We ran r²SCAN on intermetallic Ta₂Ni₃Pt₂ (C2/m) and found that its interband ε2 (3 eV) is 25 and its interband ε2 (5 eV) is 12.
We ran r²SCAN on intermetallic AgAl₄ (Immm) and found that its absorption of a small sphere in water (400 to 700 nm) is 5.9 μm²/μm³ and its absorption of a small sphere in water (700 to 1350 nm) is 1.4 μm²/μm³.
When the palladium platinum germanide PdPt₇Ge₂ (Cm) is calculated with optB88-vdW, the volume is 17 Å³ per atom.
When Pb5SnS5Se (Pm) is calculated with HSE, the lattice constant a is 7.353 Å, the lattice constant b is 4.224 Å, the lattice constant c is 10.38 Å, the density is 7.184 g/cm³, the mean distance to the nearest neighbour is 2.872 Å and the β of the conventional cell is 90.33 °.
We ran r²SCAN on intermetallic Sc₃Ni₆Ga₂ (Im-3m) and found that its calculated band gap is 0.0 eV.
We ran non-SCC DFTB (tight binding) on coesite (SiO2) (C2/c) and found that its volume is 11 Å³ per atom. In experiments on SiO2 (C2/c), the volume is 11.39 Å³/atom (diffraction).
When L12 Fe₃Ge is calculated with r²SCAN, the lattice constant a is 3.665 Å, the density is 8.101 g/cm³, the mean distance to the nearest neighbour is 2.592 Å, the shortest distance from Ge to its first shell of neighbours is 2.592 Å and the longest distance from Ge to its first shell of neighbours is 2.592 Å. When it is measured, a = 3.66 Å (cubic L1_2 (ε1)).
When Sr₂(CN₂)BrCl (Cm) is calculated with r²SCAN, the electrons per atom (filled shells, Cl 3p) is 5.8 and the band centre from the valence band top (filled shells, Cl 3p) is -2.16 eV.
When MnCoAl2 (I4/mmm) is calculated with r²SCAN, the density is 5.56 g/cm³, the energy above competing phases is 80 meV/atom, the cohesive energy is 4.14 eV/atom and the states at Fermi level is 0.40 per eV per atom.
We ran r²SCAN on TbMgB₅O₁₀ (P2₁/c) and found that its formation energy is -2.9 eV per atom.
When the francium rhodium oxide Fr₄RhO₄ (C2/m) is calculated with r²SCAN+rVV10, the sizes of spin moments (with spin-orbit coupling, Rh) is 1.32 μB and the sizes of spin moments (with spin-orbit coupling, O) is 0.29 μB.
We ran vdW-DF3-opt2 on Pb₄(BO₃)₂(SO₄) (P2₁/c) and found that its calculated least direct gap is 3.11 eV. Experimentally, it has a band gap of 4.03 eV (monoclinic).